Calculated properties

Calculations on LuSeF (space group No. 187) with r²SCAN yield an atomic volume of 17 Å³/atom.
Calculations on CSi3 (space group No. 115) with r²SCAN yield an atomic volume of 15 Å³/atom.
With PET-MAD-S 1.6 (machine-learned potential), we obtain for Ti3NbPd8 (space group No. 71) an atomic volume of 15 Å³/atom.
With r²SCAN, we obtain for Zr2NiRuBi2 (space group No. 122) an atomic volume of 21 Å³/atom.
With r²SCAN, we obtain for Sr3Ge2N2 (space group No. 11) an atomic volume of 22 Å³/atom. When it is measured, the volume is 22.34 Å³/atom (diffraction).
Calculations on AgAlGeSe4 (space group No. 82) with r²SCAN yield an atomic volume of 25 Å³/atom.
Calculations on Ti12Ga3Al (space group No. 123) with r²SCAN yield an atomic volume of 16 Å³/atom.
Calculations on WP (space group No. 194) (initialized in the wurtzite phase) with r²SCAN yield an atomic volume of 18 Å³/atom. As measured, WP (Pnma) has a volume of 14.39 Å³/atom (diffraction).